DFT results

crystal	symmetry	experiment	functional	remark	result
monoclinic Fe2 S8 Si1 Zn3	P2_1, no. 4	-	r2SCAN meta-GGA	-	maximum local moment m_max 3.41 μ_B; J_s 0.00 T; energy gain of the FM state over the most stable alternative spin configuration -491 meV per magnetic atom
orthorhombic Ba1 Ir1 O3	Cmcm, no. 63	Ba1 Ir1 O3 (9-layer polytype, C2/m): saturation moment per atom 0.006 μB (5 K, magnetisation)	r2SCAN meta-GGA	the magnetic order is undecided	maximum local moment m_max 0.63 μ_B; J_s 0.16 T; magnitude of the spin polarisation P at the Fermi energy 75 %
cubic CuTi2S4	-	-	r2SCAN meta-GGA	-	maximum local moment m_max 0.31 μ_B; J_s 0.07 T; magnitude of the spin polarisation P at the Fermi energy 55 %; energy gain of the FM state over the most stable alternative spin configuration 7 meV per magnetic atom
tetragonal Al1 V1 Zn2	P4/mmm, no. 123	-	r2SCAN meta-GGA	-	maximum local moment m_max 1.14 μ_B; J_s 0.00 T; magnitude of the spin polarisation P at the Fermi energy 0.00 %; energy gain of the FM state over the most stable alternative spin configuration -11 meV per magnetic atom
CaMn3GaAl7Te16	P1	-	r2SCAN meta-GGA	-	maximum local moment m_max 4.41 μ_B; J_s 0.00 T; energy gain of the FM state over the most stable alternative spin configuration -5 meV per magnetic atom
monoclinic Fe1 In1 O4 Zn1	Cm, no. 8	-	r²SCAN+U	the magnetic order is undecided	maximum local moment m_max 3.84 μ_B; J_s 0.23 T; energy gain of the FM state over the most stable alternative spin configuration -118 meV per magnetic atom
Ca2AgMn2V3O12	I41/acd	-	r²SCAN+U	-	maximum local moment m_max 4.15 μ_B; J_s 0.00 T; energy gain of the FM state over the most stable alternative spin configuration -2 meV per magnetic atom
trigonal C1 Ga2 Ti6	P-3m1, no. 164	-	r2SCAN meta-GGA	-	maximum local moment m_max 0.28 μ_B; J_s 0.00 T; magnitude of the spin polarisation P at the Fermi energy 0.00 %; energy gain of the FM state over the most stable alternative spin configuration -5 meV per magnetic atom
triclinic Cu5 Fe1 O8	P-1, no. 2	-	r²SCAN+U	-	maximum local moment m_max 3.88 μ_B; J_s 0.37 T; magnitude of the spin polarisation P at the Fermi energy 28 %; energy gain of the FM state over the most stable alternative spin configuration 7 meV per magnetic atom
monoclinic Co1 Fe3 O10 Y3	C2/m, no. 12	-	r2SCAN meta-GGA	-	maximum local moment m_max 3.71 μ_B; J_s 0.00 T; energy gain of the FM state over the most stable alternative spin configuration -150 meV per magnetic atom
oxyvanite (V3O5)	-	V3O5 (P2/c): ordered moment 1.28 μB (for V, 1.5 K, neutron powder diffraction)	r2SCAN meta-GGA	-	maximum local moment m_max 1.42 μ_B; J_s 0.72 T; magnitude of the spin polarisation P at the Fermi energy 100 %; energy gain of the FM state over the most stable alternative spin configuration 50 meV per magnetic atom
monoclinic Cu15 O8	C2/m, no. 12	-	r²SCAN+U+rVV10	the magnetic order is undecided	maximum local moment m_max 0.09 μ_B; J_s 0.03 T; magnitude of the spin polarisation P at the Fermi energy 64 %
tetragonal K2 Np1 O4	I4/mmm, no. 139	-	r²SCAN+rVV10	-	maximum local moment m_max 0.93 μ_B; J_s 0.00 T; energy gain of the FM state over the most stable alternative spin configuration -14 meV per magnetic atom
triclinic Fe21 Ga7 O40	P1, no. 1	-	r2SCAN meta-GGA	-	maximum local moment m_max 3.85 μ_B; J_s 0.98 T; magnitude of the spin polarisation P at the Fermi energy 100 %; energy gain of the FM state over the most stable alternative spin configuration -182 meV per magnetic atom
Cs4KNiO4	P21/c	-	r²SCAN+U	the magnetic order is undecided	maximum local moment m_max 1.84 μ_B; J_s 0.14 T; energy gain of the FM state over the most stable alternative spin configuration 0.0 meV per magnetic atom
hexagonal Mo1 N2 V1	P6_3/mmc, no. 194	-	r2SCAN meta-GGA	-	maximum local moment m_max 1.74 μ_B; J_s 0.00 T; magnitude of the spin polarisation P at the Fermi energy 0.00 %; energy gain of the FM state over the most stable alternative spin configuration -297 meV per magnetic atom